Computed values

Crystal	Symmetry	Case	Theory	Average volume per atom [Å³/atom]	experiment
half-Heusler ZrRuSb	-	-	DFT-r2SCAN	21.0	-
Cd₂HgS₂Se	P1	-	DFT-r2SCAN	23.6	-
LiMnPt₂	P4/mmm	-	DFT-r2SCAN	14.0	-
C10H10N2O8	P-1	-	r2SCAN+rVV10	8.8	-
Ba₂SrAs₄	Fdd2	-	r2SCAN+rVV10	31.4	-
Li2NaNbSe4	I-42m	-	DFT-PBEsol	22.9	-
InAl₅P₆	C222	-	DFT-PBEsol	21.2	-
Ag₃Au₂Zn₄	C2/m	-	DFT-r2SCAN	15.7	-
NaAgGa2O4	I-4	-	r2SCANh	13.2	-
CsNp₂F₈	C2/m	-	r2SCAN+U	16.6	-
RbRhTe2	R-3m	-	DFT-r2SCAN	29.5	-
C28H24CoN18	P-1	-	r2SCAN+rVV10	9.8	-
Mg₃AlSn₄	Pmmm	-	BEEF-vdW	24.0	-
Hf2O3Se	P-1	-	r2SCAN+rVV10	14.6	-
BaAuSF	Cmme	-	DFT-r2SCAN	22.3	-
BaZrAs₂O₈	C2/m	-	DFT-r2SCAN	16.0	-
CsIn₂WF₈	P-1	-	r2SCAN+U	18.8	-
CuAuS	Cmcm	-	DFT-r2SCAN	20.6	-
KBa₃POTe	I4mm	-	DFT-r2SCAN	34.6	-
half-Heusler ScAuSn	F-43m	-	DFT-r2SCAN	22.5	volume 22.04 Å³/atom (diffraction)
Ba(H₂PO₄)₂	Pccn	-	DFT-r2SCAN	11.5	-
TmScRh2Te2	P-4m2	-	r2SCAN+rVV10	21.1	-
Cu2CdSnS2Se2	Fmm2	-	PET-MAD-S 1.6 (machine-learned potential)	22.8	-
YBS3	C2/m	-	DFT-PBEsol	17.5	-
TaGeP	P4/nmm	-	HSE03	15.8	-
Nb2CS2	R-3m	+0.8% uniaxial strain along [11-20]	r2SCAN+D3(BJ)	15.8	unstrained Nb2CS2 (R-3m): volume 15.76 Å³/atom (diffraction)
TaMoNiAl₉	R3	at 10 GPa	EAM (force field)	14.9	-
Cu₃TiO₄	P2₁/c	-	r2SCAN+U	11.4	-
TaNbVN₃	P3m1	+1% biaxial strain in the (0001) plane	WC	10.2	-
CaSc₂O₄ (calcium scandate)	Pnma	-	DFT-r2SCAN	11.7	volume 11.80 Å³/atom (diffraction)
TiIrCu₂	P4/nmm	-	DFT (LDA)	12.8	-
Ta₂SiC	P6₃/mmc	-	DFT-r2SCAN	13.7	-